{"formula": "rutile MgF2", "xc": "first-order quasi-harmonic phonons in HSE06 (with r2SCAN's k-mesh correction)", "HSE06 volume at 300 K including vibrational effects [Å3/atom]": 11.15, "αa(300 K) from HSE06 [×10⁻⁶ K⁻¹]": 9.6, "coefficient of linear thermal expansion αb along b at 300 K calculated with the HSE06 hybrid functional [×10⁻⁶ K⁻¹]": 9.6, "thermal expansion coefficient along the c axis at 300 K (HSE06) [×10⁻⁶ K⁻¹]": 13.8, "fraction of the positive expansion contribution compensated by NTE modes (mode Grüneisen parameter γi < 0) at 300 K, calculated with HSE06 [%]": 5, "HSE06 maximum directional coefficient of thermal expansion at 300 K [×10⁻⁶ K⁻¹]": 13.8, "lab value": "volume 10.88 Å³/atom (diffraction), linear thermal expansion coefficient 8.9 10⁻⁶/K (single crystal, in the basal plane, at 273 or 293 K), linear thermal expansion coefficient 14 10⁻⁶/K (sellaite, along c, 310 K)"}